First-principles data

- KNi2Se2 (I4/mmm): r2SCAN+rVV10 largest atomic moment 0.94 μB, magnetisation 0.27 T, size of the spin polarisation at Fermi level 26 %, lead of parallel spins over the best other order 7 meV per magnetic atom
- Ni$_2$ScSbO$_6$ (R3): r2SCAN+rVV10 largest atomic moment 1.61 μB, magnetisation 0.00 T, lead of parallel spins over the best other order -26 meV per magnetic atom [observed: ordered moment 1.72 μB (for Ni, 4 K, neutron powder diffraction)]